Laboratory data

[lab-measured] Tl2CdSnSe4 (I-42m, 16 atoms per cell, polycrystal, powder X-ray diffraction): unit cell volume = 444.3 Å³, or 27.77 Å³ per atom
[lab-measured] BaHg (CsCl type, Pm-3m, Z = 1): unit cell volume = 70.6 Å³, or 35.30 Å³ per atom
[lab-measured] BaMgP2O7 (P21/c, Z = 4, diffraction): unit cell volume = 592.5 Å³, or 13.47 Å³ per atom
[lab-measured] Ba4NaSb3O12 (cubic, Im-3m, 40 atoms per cell): unit cell volume = 555.6 Å³, or 13.89 Å³ per atom
[lab-measured] BIrPd (Fdd2, 48 atoms per cell, diffraction): unit cell volume = 588.3 Å³, or 12.26 Å³ per atom
[lab-measured] KAlSiO4 (kalsilite, P63, Z = 2): unit cell volume = 200.4 Å³, or 14.31 Å³ per atom
[lab-measured] Sn (cubic (FCC lattice), Fd-3m, 8 atoms per cell): unit cell volume = 273.5 Å³, or 34.19 Å³ per atom
[lab-measured] TaB2 (P6/mmm, Z = 1, diffraction): unit cell volume = 26.79 Å³, or 8.93 Å³ per atom
[lab-measured] Na3SbSe4 (I-43m, Z = 2, diffraction): unit cell volume = 422 Å³, or 26.38 Å³ per atom
[lab-measured] Sr2CoReO6 (I4/m, Z = 2, diffraction): unit cell volume = 246.1 Å³, or 12.30 Å³ per atom
[lab-measured] DyHg3 (Ni3Sn type, P63/mmc, Z = 2): unit cell volume = 180.9 Å³, or 22.62 Å³ per atom
[lab-measured] CoO2 (P-3m1, 3 atoms per cell, powder, in situ X-ray diffraction): unit cell volume = 29.59 Å³, or 9.86 Å³ per atom
[lab-measured] YbGa7Au3 (R-3c, hexagonal axes, Z = 6, diffraction): unit cell volume = 1199 Å³, or 18.17 Å³ per atom
[lab-measured] TiPd3 (DO24, P63/mmc, Z = 4): unit cell volume = 234.4 Å³, or 14.65 Å³ per atom
[lab-measured] Np3S5 (Pnma, 32 atoms per cell, 100 K, diffraction): unit cell volume = 700.4 Å³, or 21.89 Å³ per atom
[lab-measured] LiH (rock-salt, Fm-3m, Z = 4, single crystal, 298 K, 6LiH isotopic composition, x-ray diffraction): unit cell volume = 68.17 Å³, or 8.52 Å³ per atom
[lab-measured] CeS (NaCl type, Fm-3m, 8 atoms per cell): unit cell volume = 192.1 Å³, or 24.01 Å³ per atom
[lab-measured] TiPb2Se2ClO7F (P21, 28 atoms per cell, 293 K, diffraction): unit cell volume = 445.3 Å³, or 15.90 Å³ per atom
[lab-measured] CaSi2 (C12, R-3m, hexagonal axes, 18 atoms per cell): unit cell volume = 393.8 Å³, or 21.88 Å³ per atom
[lab-measured] GaMo3 (Pm-3n, Z = 2, 300 K, diffraction): unit cell volume = 120.9 Å³, or 15.11 Å³ per atom
[lab-measured] CsH2SNO3 (P21/c, 32 atoms per cell, 298 K, diffraction): unit cell volume = 474.5 Å³, or 14.83 Å³ per atom
[lab-measured] H6C4S2N2O (P-1, Z = 2, 296 K, diffraction): unit cell volume = 359.7 Å³, or 11.99 Å³ per atom
[lab-measured] LuPdBi (half-Heusler (MgAgAs type), F-43m, 12 atoms per cell, single crystal, 295 K, single-crystal X-ray diffraction): unit cell volume = 283.4 Å³, or 23.61 Å³ per atom
[lab-measured] NbC (fcc, Fm-3m, 8 atoms per cell, 298 K): unit cell volume = 89.31 Å³, or 11.16 Å³ per atom
[lab-measured] YVO3 (Pnma, 20 atoms per cell, 295 K, synchrotron powder diffraction): unit cell volume = 224 Å³, or 11.20 Å³ per atom
[lab-measured] SiO2 (P43212, 12 atoms per cell, powder, 303 K, diffraction): unit cell volume = 171 Å³, or 14.25 Å³ per atom
[lab-measured] AlV3 (Pm-3n, 8 atoms per cell, X-ray powder diffraction): unit cell volume = 112.7 Å³, or 14.08 Å³ per atom
[lab-measured] YbTe (NaCl type, Fm-3m, 8 atoms per cell, 298 K): unit cell volume = 257.4 Å³, or 32.17 Å³ per atom
[lab-measured] Ba2V3BiO11 (P21/c, 68 atoms per cell, diffraction): unit cell volume = 1047 Å³, or 15.39 Å³ per atom
[lab-measured] LaZn13 (NaZn13 type, Fm-3c, 112 atoms per cell, La-rich phase boundary): unit cell volume = 1762 Å³, or 15.74 Å³ per atom
[lab-measured] Zr2Ni2Sn (P42/mnm, Z = 4, single crystal, single-crystal X-ray diffraction): unit cell volume = 336.3 Å³, or 16.82 Å³ per atom
[lab-measured] Ba3P6N8O6 (P-3, 23 atoms per cell, 297 K, diffraction): unit cell volume = 299.6 Å³, or 13.03 Å³ per atom